triclinic C12H16F6N2O4V2 [P-1, no. 2]; r²SCAN+rVV10; 24 component of the elastic stiffness tensor in Voigt notation 2.3 GPa; 25 component of the elastic stiffness tensor in Voigt notation 2.5 GPa; 26 component of the elastic stiffness tensor in Voigt notation 1.2 GPa; 34 component of the elastic stiffness tensor in Voigt notation -3.7 GPa; 35 component of the elastic stiffness tensor in Voigt notation -33.5 GPa; 36 component of the elastic stiffness tensor in Voigt notation 3.7 GPa
triclinic Co2LiO6Te [P1, no. 1]; r²SCAN+U; 2p-projected electron count per O site in the occupied bands 5.1; centre of gravity of the occupied O 2p states with respect to the top of the valence band -3.31 eV
CaPd2Ge2 [I4/mmm]; r²SCAN+SOC; calculated VBM–CBM gap 0.00 eV; vs expt.: band gap = 0 eV (a metal, no gap)
Mn2Pd8Si [Immm]; r²SCAN; net magnetization 0.00 μ_B/atom
monoclinic CrMg2N4Ti [P2/m, no. 10]; r²SCAN; reflectivity for light of wavelength 450 nm 36 %; reflectivity for light of wavelength 550 nm 30 %; reflectivity for light of wavelength 633 nm 26 %; reflectivity for light of wavelength 650 nm 25 %
tetragonal Cs2AgBiCl6 (cesium silver bismuth chloride) [I4/m, no. 87], (100) surface plane, 3.8 Å thick film; PBEsol (remark: doubtful: the gap is so narrow that the bands may be crossed or inverted); calculated minimum vertical band gap 0.032 eV
orthorhombic O4S3Y4 [Amm2, no. 38]; r²SCAN; Y-projected ⟨ωph⟩ 185 cm⁻¹; O-projected ⟨ωph⟩ 430 cm⁻¹; S-projected ⟨ωph⟩ 221 cm⁻¹
monoclinic CdMgSe3TeZn2 [Cm, no. 8], applied [010]–[001] shear of +0.75%; DD-r²SCANH; calculated minimum vertical band gap 2.626 eV